Computed values

formula & space group & system & functional & remark & result & measured \\
\hline
rock-salt PbSe & Fm-3m & +1.2% uniaxial strain along [001] & DFT-PBE & - & mh* (harmonic average over directions) 0.128 m_e; strain energy per atom 1.356 meV/atom; uniaxial tensile stress (negative in compression) 1.254 GPa & unstrained PbSe (Fm-3m): hole mass 0.34 m_e (weighted average) \\
ScAlN2 & R3m & -1.6% uniaxial strain along [1-100] & DFT (LDA) & doubtful & mh* (harmonic average over directions) 2.181 m_e & - \\
M'-lutetium tantalate & - & uniaxial strain ε = +1% along [010] & AM05 & - & mh* (harmonic average over directions) 2.215 m_e & - \\
cubic beryllium tungstate (BeWO4) & F-43m & - & optB86b-vdW & doubtful & mh* (harmonic average over directions) 2.268 m_e & - \\
trigonal Pb2GeS2Se & P3m1 & - & revPBE & - & mh* (harmonic average over directions) 0.218 m_e & - \\
hexagonal CsBa2PI2 & P-6m2 & - & PBE+D3 & doubtful & mh* (harmonic average over directions) 5.577 m_e & - \\
hexagonal lithium phosphide & - & under biaxial strain of +2% in the (11-20) plane & DFT-PBEsol & - & mh* (harmonic average over directions) 0.576 m_e; Hill-averaged shear modulus GH 32.58 GPa; Hill-averaged Young's modulus 75.18 GPa; strain energy per atom 3.165 meV/atom; ⟨σ∥⟩ (tension positive) 1.877 GPa & - \\
BN & F-43m & - & DFT-PBEsol & - & mh* (harmonic average over directions) 0.520 m_e; Hill-averaged shear modulus GH 390.0 GPa; Hill-averaged Young's modulus 875.1 GPa; C11 792.3 GPa; C12 182.4 GPa & shear modulus 399 GPa (zincblende, single crystal, Brillouin scattering), Young's modulus 900 GPa (cubic, polycrystal, 298 K, binderless sintered, grain size 2-12 um), C11 820 GPa, C12 190 GPa (cubic (c-BN)) \\
monoclinic Sc2GaN3 & C2/m & - & DFT-PBE & - & mh* (harmonic average over directions) 0.513 m_e & - \\
hexagonal ScAuO2 & P63/mmc & - & DFT (LDA) & - & mh* (harmonic average over directions) 0.606 m_e & - \\
gallium arsenide (GaAs) & - & at 2 GPa & DFT-PBEsol & - & mh* (harmonic average over directions) 0.089 m_e; Hill-averaged shear modulus GH 44.29 GPa; Hill-averaged Young's modulus 111.9 GPa; C11 119.0 GPa; C12 58.62 GPa & GaAs (F-43m) at ambient pressure: hole mass 0.5 m_e (298 K), shear modulus 46.6 GPa, Young's modulus 117 GPa; GaAs (cubic, F-43m) at ambient pressure: C12 53.8 GPa (single crystal); GaAs (zincblende, F-43m) at ambient pressure: C11 122.1 GPa \\
monoclinic SnWO5 & Pm & - & DFT-PBE & doubtful & mh* (harmonic average over directions) 2.050 m_e & - \\